Simulation summary

compound & space group & case & functional & result & experimental value \\
\hline
Ta4Co2N & Fd-3m, no. 227 & - & DFT (r2SCAN) & compression modulus 261 GPa & - \\
SrGaH5 & Pnma & (001) surface, ending in Sr over 2 H & DFT (r2SCAN) & directionally averaged tensile surface stress -0.2 N/m & - \\
TiSnTaSe6 & P3m1, no. 156 & ε_biax = -1% in the (10-10) plane & rVV10 & cell volume per atom 23.8 Å³/atom & - \\
Mg3V2O8 & Cmce, no. 64 & ε_biax = -1% in the (001) plane & DFT (r2SCAN) & static dielectric constant 8.7 & unstrained Mg3V2O8 (Cmce): static permittivity = 9.4 (ceramic, microwave frequency) \\
RbGaPo2 & I4/mcm, no. 140 & - & r2SCAN+rVV10 & CBM effective mass 0.27 m_0 & - \\
L10 NiFe & P4/mmm & -1.5% uniaxial strain along [100] & DFT (LDA) & net spin moment 1.42 Bohr magnetons per atom & unstrained Fe0.5Ni0.5 (alloy, Fm-3m): saturation moment per atom = 1.69 μB (experimental value quoted from Swartzendruber et al.) \\
K2BaO & P4/nmm, no. 129 & - & DFT (r2SCAN) & net spin moment 0.00 Bohr magnetons per atom & - \\
Mg4Mo2O9 & C2/c, no. 15 & - & hybrid DFT (HSE06) & computed E_gap 1.83 eV & - \\
ScIn2AlN4 & Amm2 & at 10 GPa & r2SCANh & computed E_gap 2.54 eV & - \\
chalcopyrite MgSnSb2 & - & Sb-on-Sn antisite & r2SCAN+rVV10 with HSE06 band edges & zero-phonon line (ZPL) for hole capture at q = 0 0.70 eV; relaxation energy for hole capture in charge state 0 0.11 eV; mean energy of the phonons coupled to hole capture by a centre of charge 0 20 meV; HR factor S, lower limit (h⁺ capture, charge state 0) 5.5; classical hole capture barrier from the configuration coordinate diagram (initial charge 0) 0.81 eV; photoluminescence peak energy for radiative recombination of a valence-band hole with the defect in charge state 0 0.59 eV & - \\
RbCuPu2S4 & Cmcm, no. 63 & - & DFT (r2SCAN) & CBM effective mass 3.80 m_0 & - \\
LaP5 & P2_1/m, no. 11 & - & DFT (r2SCAN) & wavenumber of the most intense infrared band 462 cm⁻¹; integrated intensity of the strongest infrared absorption band 203 km/mol; infrared intensity sum 1158 km/mol; highest longitudinal-optic (LO) polar mode frequency 496 cm⁻¹ & - \\